Simulation summary

r2SCAN run on CaCu2SnSe4 (calcium copper tin selenide) in I222 finished: total magnetic moment per atom = 0.00 μB/atom
HSE06 run on SiSeS in Cmmm finished: total magnetic moment per atom = 0.00 μB/atom
SevenNet-l3i5+D3(BJ) (machine-learned potential) run on lithium nitrate in R-3c finished: volume = 9.7 Å^3/atom
r2SCAN run on Zr3IrPt2Ga3 intermetallic in P-62m finished: theoretical density = 11.25 g/cc, cohesion energy = 5.92 eV per atom, density of states at the Fermi level = 0.444 per eV per atom
r²SCAN+rVV10 run on FMgPSr in P4/nmm finished: volume = 19.6 Å^3/atom
PET-OMAD-S (machine-learned potential) run on wurtzite aluminum monophosphide in P6_3mc finished: c44 = 33.35 GPa, maximum zone-centre vibrational frequency of the computational cell = 431.9 1/cm, isotropic Poisson ratio (VRH) = 0.290, longitudinal sound speed in the polycrystalline material = 7.606 km s⁻¹, isotropic aggregate V_S = 4.138 km s⁻¹, elastic-constant Debye temperature T_D = 502.4 K; vs measured: AlP (F-43m): Debye temperature 687 K (300 K)
r²SCAN+U run on BaNiO2 in I212121 finished: formation energy per atom = -1.84 eV per atom
PBE run on corundum-type indium sesquioxide finished: m_e* = 0.14 mₑ; vs measured: In2O3 (Ia-3): electron mass 0.3 m_e (crystalline)
r2SCAN run on HNSi2Sr6 in P4/m finished: total magnetic moment per atom = 0.00 μB/atom
PBE0 run on calcium titanium trioxide in R-3 finished: calculated band-gap energy = 6.12 eV; vs measured: CaTiO3 (Pnma): band gap 3.4 eV (single crystal)
r²SCAN+U run on CsKNi2F6 (cesium potassium nickel fluoride) in P4/mmm finished: energy relative to competing phases = 32 meV atom⁻¹
PBE run on AsP3TlY3Zn in R3m finished: hole conductivity effective mass (directional harmonic mean) = 0.813 mₑ, alloy formation enthalpy from the P-43m parent compounds Y3TlZnP4 and Y3TlZnAs4 = -0.501 meV atom⁻¹
r²SCAN+rVV10 run on PtSi2As2 in Cc finished: total magnetic moment per atom = 0.00 μB/atom
r2SCAN run on MgRuGe in I4mm finished: theoretical density = 7.22 g/cc, energy relative to competing phases = 44 meV atom⁻¹, cohesion energy = 4.29 eV per atom, density of states at the Fermi level = 0.10 per eV per atom
r²SCAN+D4 run on (C4H4N2)(C2Cl2) in P-1 finished: theoretical density = 1.57 g/cc, energy relative to competing phases = 528 meV atom⁻¹
r²SCAN+rVV10 run on scheelite gadolinium orthoniobate finished: volume = 12.6 Å^3/atom